{"formula": "Sc6Ru4FeCo", "sg": "P4/mmm", "xc": "PBEsol+DMFT", "electronic heat capacity coefficient γ [mJ/(mol K²)]": 55.78}
{"formula": "Zr2MoSi2", "sg": "P4/mbm", "xc": "PBEsol+DMFT", "electronic heat capacity coefficient γ [mJ/(mol K²)]": 3.875}
{"formula": "Ti5SnIn2O2", "sg": "I4/mmm", "xc": "PBEsol+DMFT", "electronic heat capacity coefficient γ [mJ/(mol K²)]": 23.66}
{"formula": "Heusler DyPd2In", "xc": "PBEsol+DMFT", "electronic heat capacity coefficient γ [mJ/(mol K²)]": 4.900}
{"formula": "ordered Zr0.8Ti0.2N", "sg": "I4/m", "xc": "PBEsol+DMFT", "electronic heat capacity coefficient γ [mJ/(mol K²)]": 2.264}
{"formula": "YPtPdIn", "sg": "F-43m", "xc": "PBEsol+DMFT", "electronic heat capacity coefficient γ [mJ/(mol K²)]": 4.500}
{"formula": "WMnFeAl", "sg": "F-43m", "xc": "PBEsol+DMFT", "electronic heat capacity coefficient γ [mJ/(mol K²)]": 1.472}
{"formula": "Ni3P2", "sg": "P-4m2", "case": "+3% [100] uniaxial strain", "xc": "PBEsol+DMFT", "electronic heat capacity coefficient γ [mJ/(mol K²)]": 9.800}
{"formula": "CoIrPt4", "sg": "Cmmm", "xc": "PBEsol+DMFT", "electronic heat capacity coefficient γ [mJ/(mol K²)]": 54.072}
{"formula": "Nb4VCN4", "sg": "P-6m2", "xc": "PBEsol+DMFT", "electronic heat capacity coefficient γ [mJ/(mol K²)]": 7.44}
{"formula": "Hf2NbCN2", "sg": "I4mm", "case": "(110) surface plane, 4.5 Å thick", "xc": "PBEsol+DMFT", "electronic heat capacity coefficient γ [mJ/(mol K²)]": 4.872}
{"formula": "LaNiSiN", "sg": "P4/nmm", "case": "(100) surface plane, 5.7 Å thick", "xc": "PBEsol+DMFT", "electronic heat capacity coefficient γ [mJ/(mol K²)]": 3.380}
{"formula": "CaCo2SiGa", "sg": "I4mm", "xc": "PBEsol+DMFT", "electronic heat capacity coefficient γ [mJ/(mol K²)]": 7.540}
{"formula": "Hf2MnRh", "sg": "P4/mmm", "xc": "PBEsol+DMFT", "electronic heat capacity coefficient γ [mJ/(mol K²)]": 2.600}
{"formula": "Ti2GaC", "sg": "R-3m", "xc": "PBEsol+DMFT", "electronic heat capacity coefficient γ [mJ/(mol K²)]": 3.528}
{"formula": "ZrPdSi", "sg": "Pnma", "xc": "PBEsol+DMFT", "electronic heat capacity coefficient γ [mJ/(mol K²)]": 0.510}
{"formula": "vanadium diselenide (VSe2)", "sg": "R3m", "xc": "PBEsol+DMFT", "electronic heat capacity coefficient γ [mJ/(mol K²)]": 12.945}
{"formula": "Y3Co2Zn", "sg": "P4/mmm", "xc": "PBEsol+DMFT", "electronic heat capacity coefficient γ [mJ/(mol K²)]": 19.494}
{"formula": "Y3RuIn3Ge2", "sg": "P-62m", "case": "(10-10) surface plane, 6.3 Å thick", "xc": "PBEsol+DMFT", "electronic heat capacity coefficient γ [mJ/(mol K²)]": 12.420}
{"formula": "Ir2Co3PtAl2", "sg": "Pmmm", "case": "biaxial ε∥ = +0.5%, (001) plane", "xc": "PBEsol+DMFT", "electronic heat capacity coefficient γ [mJ/(mol K²)]": 56.552}
{"formula": "TaMoO4", "sg": "Cmmm", "xc": "PBEsol+DMFT", "electronic heat capacity coefficient γ [mJ/(mol K²)]": 20.544}
{"formula": "HfNb3Co8Al4", "sg": "Pm-3m", "xc": "PBEsol+DMFT", "electronic heat capacity coefficient γ [mJ/(mol K²)]": 106.61}
{"formula": "Pt2Ni2CuRu3", "sg": "Fmmm", "case": "(001) biaxial strain, ε∥ = +2%, ε⊥ = 0", "xc": "PBEsol+DMFT", "electronic heat capacity coefficient γ [mJ/(mol K²)]": 48.496}
{"formula": "ZrFeZn5", "sg": "P4/mmm", "xc": "PBEsol+DMFT", "electronic heat capacity coefficient γ [mJ/(mol K²)]": 41.510}
{"formula": "Ni9CuAg2", "sg": "C2/m", "xc": "PBEsol+DMFT", "electronic heat capacity coefficient γ [mJ/(mol K²)]": 276.7}
{"formula": "Ni2CuSn4", "sg": "R-3m", "xc": "PBEsol+DMFT", "electronic heat capacity coefficient γ [mJ/(mol K²)]": 6.300}
{"formula": "Ba2CuN2", "sg": "I4/mmm", "case": "(100) surface plane, 6.0 Å thick", "xc": "PBEsol+DMFT", "electronic heat capacity coefficient γ [mJ/(mol K²)]": 5.440}
{"formula": "Ir2Rh", "sg": "Immm", "xc": "PBEsol+DMFT", "electronic heat capacity coefficient γ [mJ/(mol K²)]": 7.137}
{"formula": "cubic perovskite BaMoO3", "sg": "Pm-3m", "case": "+1% [001] uniaxial strain", "xc": "PBEsol+DMFT", "electronic heat capacity coefficient γ [mJ/(mol K²)]": 8.535}
{"formula": "ZrFeRhGa", "sg": "F-43m", "xc": "PBEsol+DMFT", "electronic heat capacity coefficient γ [mJ/(mol K²)]": 1.576}
{"formula": "kotulskite (palladium monotelluride) (PdTe)", "sg": "P63/mmc", "case": "shear strain of +3.38% between the [1-100] and [0001] directions", "measured": "PdTe (P63/mmc): Sommerfeld coefficient 6.3 mJ/(mol K²) (below 10 K, from the heat capacity, on a polycrystal)", "xc": "PBEsol+DMFT", "electronic heat capacity coefficient γ [mJ/(mol K²)]": 2.356}
{"formula": "Nb2PtAl3", "sg": "R-3m", "xc": "PBEsol+DMFT", "electronic heat capacity coefficient γ [mJ/(mol K²)]": 7.644}